DFT results

InScS2 (R-3m, No. 166); r2SCAN meta-GGA; computed least direct gap: 1.53 eV
monoclinic Cu2GeS3; PBE0; computed least direct gap: 2.02 eV [experiment: band gap 1.59 eV (exciton photoluminescence)]
Zn3PBr2F (Pm, No. 6); HSE06 hybrid DFT; computed least direct gap: 2.80 eV; computed band gap with spin-orbit coupling: 2.80 eV
KGdCu2F8 (I422); r²SCAN+U; computed least direct gap: 3.75 eV
RbSbP2O8 (P-3, No. 147); HSE06 hybrid DFT; computed least direct gap: 5.39 eV; computed band gap with spin-orbit coupling: 5.23 eV; computed least direct gap with spin-orbit coupling: 5.39 eV
Sc2PdBaO6 (P6_3/mcm, No. 193); r²SCAN+rVV10; computed least direct gap: 2.54 eV
Al2S3 (Cc, No. 9); HSE06 hybrid DFT; computed least direct gap: 4.05 eV; computed band gap with spin-orbit coupling: 3.98 eV [experiment: Al2S3 (P61): band gap 4.1 eV]
Al3CuO5 (C2/m, No. 12); r2SCAN meta-GGA; computed least direct gap: 2.55 eV
C15H17NO2 (P-1, No. 2); HSE06 hybrid DFT; computed least direct gap: 4.28 eV; computed band gap with spin-orbit coupling: 4.28 eV
Ca2BaSi3O9 (P-1, No. 2); HSE06 hybrid DFT; computed least direct gap: 6.58 eV
YGe2NbO8 (I-4m2); HSE06 hybrid DFT; computed least direct gap: 4.76 eV; computed band gap with spin-orbit coupling: 4.54 eV
beta-PbO (Pbcm); r²SCAN+rVV10; computed least direct gap: 2.70 eV; computed band gap with spin-orbit coupling: 2.31 eV [experiment: band gap 2.7 eV (β-PbO massicot, orthorhombic); PbO (P4/nmm): smallest direct gap 2.84 eV (300 K, optical absorption)]
MgC2O4 (P2_1/c, No. 14); HSE06 hybrid DFT; computed least direct gap: 5.30 eV
Sn2Ca5As6 (Pbam, No. 55); HSE06 hybrid DFT; computed least direct gap: 0.90 eV
BiAgCs2Br6 double perovskite, on the r2SCAN+rVV10 structure; evGW0; computed least direct gap: 4.02 eV [experiment: BiAgCs2Br6 (Fm-3m): smallest direct gap 2.5 eV (film, optical absorption)]
Ca6AsP2I3 (C2/m, No. 12); r²SCAN+rVV10; computed least direct gap: 2.14 eV; computed band gap with spin-orbit coupling: 1.80 eV
HfSr2Se4 (Pbam, No. 55); HSE06 hybrid DFT; computed least direct gap: 1.82 eV; computed band gap with spin-orbit coupling: 1.74 eV; computed least direct gap with spin-orbit coupling: 1.74 eV
U3NaCs3Se8 (R-3m, No. 166); HSE06 hybrid DFT; computed least direct gap: 2.32 eV
Si; HSE06 hybrid DFT; computed least direct gap: 3.31 eV; density: 2.32 g/cm³; energy above competing phases: 0 meV/atom [experiment: smallest direct gap 3.4 eV (298 K, at Γ), density 2.3 g/cm³ (bulk)]
Mo4Y2O15 (P2_1/c, No. 14), on the r2SCAN structure; HSE06 with spin-orbit coupling; computed least direct gap: 4.85 eV
Na5AlP2O8F2 (P-3, No. 147); HSE06 hybrid DFT; computed least direct gap: 6.68 eV; computed band gap with spin-orbit coupling: 6.68 eV
Mg2TiO5B (Pbam, No. 55); HSE06 hybrid DFT; computed least direct gap: 2.81 eV
Yb2MgOsO6 (R-3); r2SCAN meta-GGA; computed least direct gap: 0.10 eV; computed band gap with spin-orbit coupling: 0.08 eV
ZnLaCsTe3 (Cmcm, No. 63); r²SCAN+rVV10; computed least direct gap: 1.93 eV; computed band gap with spin-orbit coupling: 1.74 eV [experiment: band gap 2.12 eV (orthorhombic, approximate)]